Calculated properties

Rb2SnI2Br4 (space group I4/m) / r²SCAN+rVV10 shifted to the HSE06 gap / refractive index perpendicular to the c axis at 589 nm: 2.05 / RI at 589 nm (along c): 2.23
SrUO₄ (strontium uranium oxide) (space group No. 166) / r2SCAN / elastic shear modulus: 55.4 GPa / Young's modulus: 148 GPa / Poisson's ratio ν: 0.33 / volumetric mass density: 7.86 g/cm³ / bulk modulus (K): 147 GPa / elastic anisotropy (universal index): 1.5
Hf-Ta-Al compound Hf₂TaAl (space group No. 123) / r2SCAN / hafnium 5d density of states at the Fermi energy per eV per hafnium atom: 0.82 / tantalum 5d density of states at the Fermi energy per eV per tantalum atom: 1.33 / aluminum 3p density of states at the Fermi energy per eV per aluminum atom: 0.39
RuAl (110)/single-layer MoSi₂N₄ / r²SCAN+rVV10 with HSE06 band edges (remark: this method failed a lab check: a barrier's change between two contacts, against spectra) / n-type barrier height: 0.624 eV / p-type barrier height: 1.753 eV
beta-GaSe / r²SCAN+rVV10 / coefficient of thermal expansion (CTE) in the a direction at 300 K: 8.4 10⁻⁶/K / b-axis CTE at 300 K: 8.4 10⁻⁶/K / coefficient of thermal expansion (CTE) in the c direction at 300 K: 12.1 10⁻⁶/K; vs expt.: GaSe (P-6m2): linear thermal expansion coefficient 9.1 10⁻⁶/K (single crystal, in the basal plane, 300 K, Aliev 1972), linear thermal expansion coefficient 10.8 10⁻⁶/K (single crystal, along c, 300 K, Aliev 1972)
CaCu5-type Ni₅Yb, (101̄1) slab, half a layer of Ni termination above Ni and YbNi₂ / r2SCAN / E_surf: 2.17 J/m2
baddeleyite-type HfO₂, S incorporated on the O sublattice adjacent to S incorporated on the O sublattice (S_O–S_O) / HSE06 (remark: the host may rearrange around S_O–S_O(+8); S_O–S_O(+8) may not be converged; S_O(+8) may not be converged; a level of S_O–S_O may be missing) / association energy (energy cost of separating the pair) for Fermi level at the host's own trapped hole's level: -6.44 eV
MgTiRuIr (space group F-43m) / r2SCAN / average volume per atom: 14.5 Å³/atom
Co-Ir-Ni compound Co₃IrNi₄ (space group No. 123) / PBEsol / theoretical band gap Eg: 0.00 eV
Ba-Ir-Pd-Ga compound BaIr₂PdGa₄ (space group No. 166) / r2SCAN / ε2^inter(3 eV): 8.4 / ε2^inter(5 eV): 5.8
Ag₄RuO₅ (silver ruthenium oxide) (space group No. 127) / r2SCAN / theoretical band gap Eg: 0.00 eV
glassy Mg₀.₃₈Al₀.₃₁Si₀.₂Na₀.₁₁O₁.₃ / r²SCAN+rVV10 (remark: a learned potential made the glass) / minimum thermal conductivity at 300 K (Cahill-Pohl model): 1.2 W m⁻¹ K⁻¹ / high-temperature k_min from the Cahill model: 1.5 W m⁻¹ K⁻¹ / longitudinal speed of sound: 6.85 km s⁻¹ / shear wave velocity: 3.70 km s⁻¹
2H-WTe₂ / r²SCAN with independent particles and HSE06's gap, where absorption reaches 1 per μm (remark: by direct transitions alone, 0.26 eV above the indirect gap) / absorption onset (α = 1 μm⁻¹): 1.41 eV
BaIn2O4 (space group R-3m), +3.6% shear strain between [1-100] and [11-20] / r²SCAN+D3(BJ) / total energy per atom referenced to zero strain: 1.165 meV atom⁻¹ / tangential stress: 0.606 GPa
gamma-CuCl / optB86b-vdW / heat of formation: -0.51 eV atom⁻¹; vs expt.: formation enthalpy -134.7 kJ/mol (zincblende, 298 K)
CaYPtAu (space group Amm2) / r2SCAN / λ at the reflectance dip: 600 nm / reflectance at the local minimum of the reflection spectrum: 40 %